DFT results

We ran r2SCAN meta-GGA on CaPdIn6 (P4/mmm) and found that its shear elastic modulus is 18.4 GPa, its Young's modulus is 49.7 GPa, its Poisson ratio is 0.35, its crystal density is 6.86 g/cm3, its inverse volume compressibility is 54.5 GPa and its universal anisotropy index A^U is 0.46.
When PtNb₄Ta (#11) is calculated with r2SCAN meta-GGA, the DOS(EF) is 0.80 per eV per atom.
When LiCu₂BP₂O₁₀H₂ (#15) is calculated with r2SCAN+U, the Cu local moment is 0.75 μ_B.
We ran r2SCAN meta-GGA on IrHg₂F₈ (#12) and found that its spontaneous magnetization is 0.075 T.
When Dy-124 (Cu₄DyBa₂O₈) is calculated with r2SCAN meta-GGA, the shear elastic modulus is 50.9 GPa, the Young's modulus is 134 GPa, the Poisson ratio is 0.31, the crystal density is 6.76 g/cm3, the inverse volume compressibility is 112 GPa and the universal anisotropy index A^U is 1.9.
When In₃AsSb₂ (#156) is calculated with rVV10, the average DOS within approximately ±0.2 eV of the Fermi level is 0.055 states/eV per atom.
When delafossite AgInO2 (R-3m) is calculated with DFT (PBEsol), the volume per atom is 14.6 Å^3/atom. Experiment gives AgInO2 (R-3m) a volume of 14.63 Å³/atom (diffraction).
When ludwigite-type Ni₂GaO₅B is calculated with r2SCAN+U, the bulk modulus B is 198 GPa.
We ran r2SCAN meta-GGA on LaAsO₃ (#160) and found that its in-plane electron effective mass m*ab is 1.2 m_e and its electron effective mass me* along the c direction is 0.92 m_e.
We ran r2SCAN+rVV10 on Ge₇Se₈ (#38) and found that its formation energy from the elements is -0.22 eV/atom.
We ran r2SCAN+U on URb₂IBr₅ (#8) and found that its total magnetic moment per atom is 0.22 μB per atom.
When GaLi₅S₄ (#11) is calculated with r2SCAN meta-GGA, the Vzz at the Ga nucleus is -0.96 ×10²¹ V/m², the EFG asymmetry parameter η at the Ga site is 0.37, the magnitude of the Ga quadrupole coupling constant is 3.95 MHz and the highest pure quadrupole resonance frequency of gallium is 2.02 MHz.